| Formula | Symmetry | System | Functional | Remark | Result | measured |
|---|---|---|---|---|---|---|
| SrRuO4 | I41/a | - | PBE | - | maximum local magnetic moment 0.74 μB; net magnetization 0.00 T; E(lowest non-FM order) − E(FM) -21 meV per magnetic atom | - |
| Ca2ZrSnO6 | Pmm2 | - | PBEsol | doubtful | directional harmonic mean hole mass ⟨1/m_h*⟩⁻¹ 1.624 m0 | - |
| GaBP2 | R3m | biaxially strained by -1.6% in the (0001) plane | HSE06@PBE | - | theoretical lowest direct band-gap energy E_dir 2.145 eV | - |
| Ti2CAs | R-3m | - | AM05 | - | DOS near E_F (about ±0.2 eV) 0.771 states/eV per atom; Fermi-surface average of v_F 3.057 10⁵ m/s | - |
| rock-salt ZrN | Fm-3m | +3.6% biaxial strain in the (001) plane | PBEsol | - | basal-plane resistivity due to electron-phonon scattering at 300 K 18.76 micro-ohm cm; c-axis resistivity due to electron-phonon scattering at 300 K 11.76 micro-ohm cm; dimensionless electron–phonon coupling λ_el-ph 0.873; electron MFP at 300 K 4.557 nm | unstrained ZrN (Fm-3m): resistivity = 20 μΩ cm (ceramic), electron–phonon coupling constant = 0.6266 (by McMillan's formula); unstrained ZrN (cubic (A1), Fm-3m): resistivity = 13.6 μΩ cm |
| rock-salt SrTe | Fm-3m | - | HSE06 | - | theoretical bandgap energy 2.49 eV | smallest direct gap = 3.6 eV (optical spectroscopy) |
| Sr2GaNbO6 | I4/m | - | r2SCAN+rVV10 | - | net magnetic moment μ 0.00 μB/atom | - |
| KTcSe4 | I41/a | - | r²SCAN | - | D_calc 3.875 g/cm^3; mean nearest-neighbour distance 2.452 Å; lattice parameter a 6.591 Å; c lattice constant 17.87 Å; mean first-shell distance at the Se site 2.263 Å | - |
| carborundum | Pbca | - | PBE | - | D_calc 3.04 g/cm^3; energy above the convex hull of competing phases 87 meV atom⁻¹; cohesive energy E_c 6.33 eV/atom | SiC (hexagonal or cubic): density = 3.217 g/cm³; SiC (phase not stated): cohesive energy = 295 kcal/mol (four-coordinate structure) |
| Ac3AlS6 | Cmc21 | - | r²SCAN | without LO-TO splitting | highest-frequency Γ mode without LO–TO splitting 435 cm-1 | - |
| MgFeF6 | P-1 | - | r2SCAN+U | - | D_calc 3.36 g/cm^3; energy above the convex hull of competing phases 23 meV atom⁻¹ | - |
| Sr2ZnIrO6 | I4/m | - | r²SCAN | - | theoretical bandgap energy 0.61 eV | - |